First-principles data

In experiments on GaS (P63/mmc), the volume is 21.57 Å³/atom (diffraction). rev-vdW-DF2 predicts that hexagonal GaS has an atomic volume of 22.0 Å³ per atom.
r2SCAN+U predicts that MgO6W2 [Pmn21, No. 31] has an atomic volume of 11.6 Å³ per atom.
PBEsol gives Be2Mg2Te5Zn [R3m, No. 160] an atomic volume of 22.3 Å³ per atom.
PET-OMAD-S+D3(BJ) (machine-learned potential) gives Lu3Sb4Sc [Pm-3m, No. 221] (-1.5% [111] uniaxial strain) an atomic volume of 25.6 Å³ per atom.